Calculated properties

Task: estimate the r2SCAN result for MnPd2Cu in #139.
Answer: plasma energy ħω_p 5.15 eV, Fermi-surface rms average of vF 6.52 ×10⁵ m/s, ρ0 × λ 12.7 ×10⁻¹⁶ Ω m², minimum plasma energy ħω_p 5.05 eV, Drude plasma energy (maximum over directions) 5.33 eV and best-axis ρλ 11.5 ×10⁻¹⁶ Ω m²

Q: What does r2SCAN with HSE06 band edges give for the interface between CuAl2 and β-Ga2O3(010) (remark: this method failed its lab check)?
A: The Schottky barrier Φn is -0.05 eV and the Schottky barrier Φp is 4.24 eV.

Q: What does r2SCAN+rVV10 give for a-HfAlTiOx (Hf:Al:Ti = 52:35:13) (remark: a learned potential made the glass)?
A: The electronic dielectric constant εel is 4.11 and the static relative permittivity is 18.9.

Task: estimate the r2SCAN result for La6Sn2CN in #225.
Answer: 450 nm reflectance 46 %, 550 nm reflectance 42 %, 633 nm reflectance 41 % and 650 nm reflectance 41 %

Q: What does r2SCAN give for Tm15S22 in #12?
A: The volume per atom is 22.2 Å3/atom.
In the lab, it shows a volume of 22.04 Å³/atom (diffraction).

Task: estimate the LDA (VWN) result for IrSe2 in #136.
Answer: average DOS within approximately ±0.2 eV of the Fermi level 1.111 states/eV per atom

Task: estimate the r2SCAN0 result for Mg8(TeO4)(SO4)7 in #8.
Answer: theoretical density 3.29 g/cm^3

Task: estimate the TM result for a neutral Ge vacancy (site 5 of 5) in Sn4Ge5Si7 in P3m1 (48-atom cell) (remark: doubtful: the moment doesn't fit the electron count, so bands are partly filled on this k-mesh).
Answer: calculated highest occupied to lowest unoccupied eigenvalue gap 0.000 eV

Q: What does LDA give for Mo3Te2SSe3 in #8?
A: The volume per atom is 21.0 Å3/atom.

Q: What does r2SCAN+rVV10 give for C14H6Br2O2 in #2?
A: The E_hull is 282 meV/atom, the cohesive energy of the solid is 5.50 eV/atom and the theoretical density is 2.23 g/cm^3.

Q: What does PBEsol give for Ti substituting for Zn in stannite Cu2ZnSiTe4 in I-42m (1 in 5) (remark: doubtful: the moment doesn't fit the electron count, so bands are partly filled on this k-mesh)?
A: The calculated largest energy gap near the Fermi level is 0.352 eV and the calculated highest occupied to lowest unoccupied eigenvalue gap is 0.000 eV.
Measurements on undoped Cu2ZnSiTe4 (stannite, I-42m) find a band gap of 1.47 eV (300 K, direct).

Task: estimate the r2SCAN result for Na3Mn2P3 in #166.
Answer: largest site-resolved magnetic moment 3.56 μ_B, magnetic polarization J 0.00 T, absolute DOS spin polarization at EF 0.00 % and E(lowest non-FM order) − E(FM) -43 meV per magnetic atom

Q: What does r2SCAN give for BaCaSn in #189?
A: The ε″ (interband, 0.5 eV) is 3.0, the ε″ (interband, 0.75 eV) is 2.7, the ε″ (interband, 1 eV) is 4.2, the ε″ (interband, 1.25 eV) is 13, the ε″ (interband, 1.5 eV) is 17 and the ε″ (interband, 2 eV) is 20.

Q: What does r2SCAN give for DyNiAl in #189?
A: The ε″ (interband, 0.5 eV) is 54, the ε″ (interband, 0.75 eV) is 45, the ε″ (interband, 1 eV) is 37, the ε″ (interband, 1.25 eV) is 24, the ε″ (interband, 1.5 eV) is 15 and the ε″ (interband, 2 eV) is 21.

Q: What does r2SCAN give for Hf3Zr3In2 in #47?
A: The bulk modulus B is 105 GPa.

Q: What does r2SCAN give for Co3Ir in #65?
A: The plasma energy ħω_p is 6.40 eV, the Fermi-surface rms average of vF is 4.78 ×10⁵ m/s, the ρ0 × λ is 6.53 ×10⁻¹⁶ Ω m², the minimum plasma energy ħω_p is 6.14 eV, the Drude plasma energy (maximum over directions) is 6.81 eV and the best-axis ρλ is 5.73 ×10⁻¹⁶ Ω m².

Task: estimate the HSE06 result for N on Se's site in Cd2ZnTe2Se in Cmc21.
Answer: (0/-1) acceptor level above the valence band 0.06 eV and (0/-1) acceptor level below the conduction band 1.69 eV

Q: What does r2SCAN give for a neutral Sn vacancy (site 3 of 3) in SrNb6Sn6 in P6/mmm (26-atom cell, from the pure elements)?
A: The ΔEf is 3.16 eV.

Q: What does r2SCAN and r2SCAN+rVV10 give for SbSeS5 in #1 (remark: signs depend on the cell's orientation)?
A: The ionic Pockels coefficient r22 is -3.49 pm/V, the ionic Pockels coefficient r33 is -4.42 pm/V, the ionic Pockels coefficient r31 is 2.97 pm/V, the ionic Pockels coefficient r43 is -3.49 pm/V, the ionic Pockels coefficient r23 is -2.14 pm/V and the ionic Pockels coefficient r42 is -1.80 pm/V.

Task: estimate the PBEsol result for V5Si2P2 in #64.
Answer: volume per atom 12.8 Å3/atom

Task: estimate the vdW-DF2 result for Sc2S3 in #11.
Answer: volume per atom 23.0 Å3/atom

Task: estimate the r2SCAN+rVV10 result for Sn2BiSb2 in #166.
Answer: mean Bader effective charge QB of Sn 0.19 e, mean Bader effective charge QB of Bi 0.27 e and mean Bader effective charge QB of Sb -0.33 e

Task: estimate the r2SCAN result for Sc3Mg in P4/mmm.
Answer: magnetic polarization J 0.24 T and spin polarisation at the Fermi level 10 %

Q: What does r2SCAN give for BaVN2 in Cmce?
A: The V–N nearest-neighbor distance is 1.82 angstrom and the Ba–N nearest-neighbor distance is 2.75 angstrom.

Q: What does r2SCAN give for YCoRu2C in P4/mmm?
A: The enthalpy of formation is -0.17 eV/atom.

Q: What does r2SCAN give for YAsSb in #129?
A: The volume per atom is 25.2 Å3/atom.

Q: What does r2SCAN with the coupling to phonons give for V3GaC in #63?
A: The linear specific heat coefficient γel (r2SCAN, incl. any SOC correction) is 9.48 mJ/(mol K²).

Task: estimate the r2SCAN result for B1 CdO (+2% biaxial strain in the (001) plane).
Answer: volume per atom 13.5 Å3/atom
When unstrained CdO (Fm-3m) is measured, the volume is 12.95 Å³/atom (diffraction).

Task: estimate the r2SCAN result for Cu4MnSe4 in P-43m.
Answer: largest site-resolved magnetic moment 3.97 μ_B, magnetic polarization J 0.00 T, absolute DOS spin polarization at EF 0.00 % and E(lowest non-FM order) − E(FM) -9 meV per magnetic atom

Q: What does r2SCAN give for CdSnZn2Te4 in #82 (+1.5% biaxial strain in the (001) plane)?
A: The volume per atom is 34.2 Å3/atom.

Task: estimate the r2SCAN+rVV10 with HSE06 band edges result for an InGaSb2(100) [P-4m2] [zincblende (110)]/AlAs(110) [F-43m] stack.
Answer: valence-band offset (film minus the substrate) 0.67 eV and conduction-band offset (film minus the substrate) -1.19 eV

Q: What does r2SCAN+rVV10 give for CaYAgSe3 in #11?
A: The gravimetric heat capacity at constant volume (298 K) is 0.304 J/(g K).